Calculated properties

* InAl2As2Sb in I-4m2, No. 119: PET-OMAD-S+D3(BJ) (machine-learned potential) formation energy -0.16 eV per atom
* Ba3UO6 in R-3: GGA-PBE density 6.04 g/cm³, energy above competing phases -128 meV/atom, cohesive energy 6.12 eV/atom
* Ca3Hg2I6 in R-3m, No. 166: optB86b-vdW formation energy -1.33 eV per atom
* ordered Sc0.5Al0.5N in R-3m, No. 166: GGA-PBEsol shear modulus (Hill average) 160.2 GPa, Young's modulus (Hill average) 390.9 GPa, elastic constant C11 474.7 GPa, elastic constant C12 127.6 GPa, elastic constant C13 95.15 GPa
* potassium lutetium tetrafluoride in Cmcm, No. 63: r²SCAN magnetic moment 0.00 μB per atom
* PbCu2O4 in I41/a, No. 88: GGA-PBE density 7.61 g/cm³, energy above competing phases 3 meV/atom, cohesive energy 3.89 eV/atom, states at Fermi level 0.43 per eV per atom
* BaSn3 in Pm-3m, No. 221: GGA-PBE volume 31.0 Å³ per atom; vs experiment: BaSn3 (P63/mmc): volume = 30.93 Å³/atom (120 K, diffraction)
* Nb3Mo in Fm-3m, No. 225: GGA-PBEsol density 9.258 g/cm³, mean distance to the nearest neighbour 2.795 Å, lattice constant a 6.454 Å, mean distance from Mo to its 8 nearest neighbours 2.795 Å, mean distance from Nb to its 8 nearest neighbours 2.795 Å
* NiCrF6 in R-3, No. 148: r²SCAN+U volume 11.7 Å³ per atom
* CuAgI2 in P-4m2: PET-OMAD-S (machine-learned potential) bulk modulus 40 GPa
* ordered Si0.5Ge0.5 in Pmma, No. 51, -0.5% (001) biaxial strain: GFN1-xTB (tight binding) energy relative to the unstrained cell 0.432 meV/atom, mean in-plane stress, positive in tension -0.595 GPa
* ordered In0.5Ga0.5N in P3m1, No. 156, +1.2% (0001) biaxial strain: GGA-PBEsol hole mass (harmonic mean over directions) 0.137 m_e, shear modulus (Hill average) 70.53 GPa, Young's modulus (Hill average) 182.0 GPa, elastic constant C11 236.8 GPa, elastic constant C12 96.13 GPa
* tetragonal YOCl in P4/nmm: r²SCAN, averaged at 300 K mean hole mass 1.61 mₑ
* CaF2 in Fm-3m, -1% biaxial strain in the (001) plane: GGA-PBEsol lowest optical phonon at the zone centre (negative if imaginary) 262.5 cm⁻¹, mean lattice thermal conductivity at 300 K 10.62 W/(m K), lattice thermal conductivity across the c axis at 300 K 10.66 W/(m K), lattice thermal conductivity along the c axis at 300 K 10.55 W/(m K), mean lattice thermal conductivity at 300 K with a single isotope of each element 10.68 W/(m K); vs experiment: unstrained CaF2 (Fm-3m): thermal conductivity = 9.7 W/(m K); unstrained CaF2 (cubic, Fm-3m): thermal conductivity = 10 W/(m K); unstrained CaF2 (fluorite, Fm-3m): thermal conductivity = 9.5 W/(m K) (298 K, natural)
* SrMg2Bi2 in P-3m1, No. 164: PET-MAD-S 1.6 (machine-learned potential) volume 32.4 Å³ per atom
* KPdIrF7 in C2/c: r²SCAN density 4.74 g/cm³, energy above competing phases 29 meV/atom, cohesive energy 3.73 eV/atom